| crystal | space group | system | lab value | theory | remark | result |
|---|---|---|---|---|---|---|
| Ga2PHSe | P-3m1 | - | - | rev-vdW-DF2 | - | mass density 3.97 g/cc |
| GaTaF6 | Fm-3m | - | - | DFT (r2SCAN) | - | mean atomic volume 23.2 Å³ per atom |
| PbSnS3 | Pnma | - | - | r2SCAN+rVV10 | - | mean atomic volume 23.5 Å³ per atom |
| RbAsSe2 | P-1 | - | - | r2SCAN+rVV10 | - | formation enthalpy -0.69 eV/atom |
| ordered CdS0.5Te0.5 | P-4m2 | - | - | PET-OMAD-S (machine-learned potential) | - | single-crystal elastic constant C44 18.77 GPa; Poisson's ratio νH in the Hill approximation 0.363; aggregate compressional wave velocity VP 3.518 km s⁻¹; transverse sound velocity vt of the polycrystalline aggregate 1.631 km s⁻¹; Debye temperature (elastic) 177.6 K |
| Ti3Hf3C4Si2 | P3m1 | - | - | DFT (LDA) | - | theoretical band gap 0.00 eV |
| NaMnF4 | P2/c | - | NaMnF4 (P21/c): ordered moment 3.52 μB (for Mn, 4 K, neutron powder diffraction) | DFT (r2SCAN) | the magnetic order is undecided | maximum local moment m_max 3.20 μB; magnetization 0.61 T; E(lowest non-FM order) − E(FM) -0.2 meV per magnetic atom |
| Ga2AlN3 | P63mc | - | - | DFT-PBE | - | mean atomic volume 11.4 Å³ per atom |
| AlB2-type hafnium diboride | - | at 7.5 gigapascals | - | PET-MAD-S 1.6 (machine-learned potential) | - | lowest optical phonon frequency at Γ (imaginary shown as negative) 456.5 1/cm |
| AgInTe2 | I-42d | - | volume 33.02 Å³/atom (diffraction) | DFT-PBE | - | mean atomic volume 35.6 Å³ per atom |
| cubic zinc telluride | - | at 2 gigapascals | ZnTe (F-43m) at ambient pressure: electron mass 0.13 m_e | WC | - | effective mass of electrons 0.09 m₀ |
| CaCo2RuB2 | Cmmm | - | - | DFT (r2SCAN) | - | mass density 6.74 g/cc; atomisation energy per atom 5.27 eV/atom; N(EF) 0.64 per eV per atom |
| Gd2MnO5 | C2/m | - | - | DFT-PBE | - | mass density 7.02 g/cc; E_compound − E_competing phases -28 meV atom⁻¹; atomisation energy per atom 6.22 eV/atom |
| Mn2CuBe6 | P-3m1 | - | - | DFT (r2SCAN) | - | mean atomic volume 9.3 Å³ per atom |
| HfTiN2 | P4/mmm | 1 + 1 superlattice | - | DFT (r2SCAN) | - | phonon contribution to the basal-plane electrical resistivity at 300 K 26.02 μΩ·cm; c-axis resistivity due to electron-phonon scattering at 300 K 21.14 μΩ·cm; λep 1.060; 300 K electron mean free path 2.870 nm |
| TiNb | Pm-3m | - | - | DFT-PBEsol | - | mean atomic volume 16.8 Å³ per atom |
| brannerite-type cadmium metavanadate | C2/m | - | - | mBJ | - | band gap calculated with the modified Becke–Johnson potential 2.86 eV |
| brownmillerite Sr2Mn2O5 | Ima2 | - | - | r2SCAN+U | - | mass density 5.04 g/cc; E_compound − E_competing phases 51 meV atom⁻¹ |
| CaMnCl6 | R3 | - | - | r2SCAN+U | - | theoretical minimum direct energy gap 1.51 eV |
| CsRbO | Pnma | - | - | hybrid DFT (HSE06) | - | theoretical minimum direct energy gap 1.97 eV |
| Na2CO2(C2O4) | P-1 | - | - | PBE0 | - | theoretical band gap 6.20 eV |
| TiMo2AlC2 MAX phase | - | - | - | DFT (r2SCAN) | - | mean atomic volume 12.1 Å³ per atom |
| delafossite copper aluminum oxide | R-3m | at 2 gigapascals | CuAlO2 (R-3m): bulk modulus 200 GPa (high-pressure X-ray diffraction) | DFT-PBEsol | - | K0 190 GPa |
| CaCu5-type LaCu5 | P6/mmm | - | a = 5.186, c = 4.11 Å (D2d) | DFT-PBEsol | - | mass density 8.338 g/cc; mean nearest-neighbour distance 2.575 angstrom; cell length a 5.093 angstrom; c-axis lattice parameter 4.048 angstrom; mean distance between the Cu site and its first-shell neighbors 2.517 angstrom |
| MgH(BH4) | Pbcm | - | - | DFT (r2SCAN) | - | mass density 0.80 g/cc; E_compound − E_competing phases 69 meV atom⁻¹; atomisation energy per atom 2.98 eV/atom |
| fcc aluminum | - | (110) in-plane biaxial strain of +1% | unstrained Al (fcc, Fm-3m): resistivity 2.67 μΩ cm (293 K) | DFT (r2SCAN) | doubtful: the k-mesh, or the interpolation on it, may be too coarse | bulk resistivity at room temperature 2.3 μΩ·cm |
| RbYO2 | R-3m | - | - | DFT-PBE | - | net spin moment 0.00 μ_B/atom |
| Fe2Se5 | Cmm2 | - | - | DFT (r2SCAN) | - | mean atomic volume 28.1 Å³ per atom |
| ScVNi2Sb2 | R3m | - | - | DFT (r2SCAN) | - | net spin moment 0.00 μ_B/atom |
| Sc2Mn3Fe | R-3m | - | - | DFT (r2SCAN) | the magnetic order is undecided | maximum local moment m_max 3.41 μB; magnetization 0.00 T; magnitude of the spin polarisation of the Fermi-level density of states 0.0 %; E(lowest non-FM order) − E(FM) -115 meV per magnetic atom |
| La3CuSiSe7 | P63 | - | - | r2SCAN+rVV10 | - | phonon mean free path at which the normalized cumulative κL reaches 0.5 (BTE with r2SCAN, T = 300 K) 36.9 nm; average LTC at 300 K excluding isotope scattering, from r2SCAN Boltzmann transport calculations 1.91 W/m-K; four-phonon scattering fraction for heat-carrying modes at 300 K from the Boltzmann transport equation with r2SCAN 4 %; r2SCAN Boltzmann-transport lattice thermal conductivity κl along the best-conducting direction at 300 K 2.19 W/m-K |
| WSeTe | Pm | -1% biaxial strain in the (001) plane | - | optB88-vdW | - | mean atomic volume 24.4 Å³ per atom |